When BaFe2HfO6 [No. 155] is calculated with GGA-PBEsol, the E_form is -2.1 eV/atom. When LaFeN2 [No. 152] is calculated with r²SCAN, the me* is 2.96 m0. When FrRbHfF6 [No. 156] is calculated with DD-r²SCANH with spin-orbit coupling, the calculated bandgap is 11.2 eV. We ran r²SCAN+rVV10 on NaInGeO4 [Pnma] and found that its electron DOS mass is 0.32 m0, its electron effective mass in the lightest direction is 0.30 m0, its electron effective mass in the heaviest direction is 0.34 m0, its energy of the next band above the CBM at the same k-point, relative to the CBM is 2.07 eV, its m*_DOS,h is 9.23 m0 and its mh* along the lightest direction is 1.39 m0. We ran PET-OMAD-S (machine-learned potential) on sudburyite (PdSb) (+1% biaxial strain in the (0001) plane) and found that its energy relative to the unstrained structure is 1.798 meV per atom and its direction-averaged in-plane stress σip (positive for tension) is 1.413 GPa. We ran r²SCAN on Ti4H3 [No. 141] and found that its energy above the lowest-energy combination of other phases is 34 meV per atom. When CsMnF4 [No. 127] is calculated with r²SCAN+U, the ρ is 4.29 g cm⁻³. We ran r²SCAN on Cu and found that its stiffness matrix element C44 is 91.49 GPa, its Drude plasma energy ħω_p averaged over directions is 9.251 eV, its direction-averaged ρλ is 6.583 10⁻¹⁶ Ω m², its Poisson's ratio νH in the Hill approximation is 0.342, its isotropic aggregate VP is 5.096 km s⁻¹ and its isotropic aggregate VS is 2.498 km s⁻¹. Experiment gives Cu (Fm-3m) a C44 of 75.4 GPa (single crystal, 298 K, adiabatic), a plasma energy of 8.8 eV (Drude fit to optical data), a Poisson's ratio of 0.33 (polycrystal, cast), a longitudinal speed of sound of 4.7 km/s (polycrystal, 293 K) and a transverse speed of sound of 2300 m/s (fcc).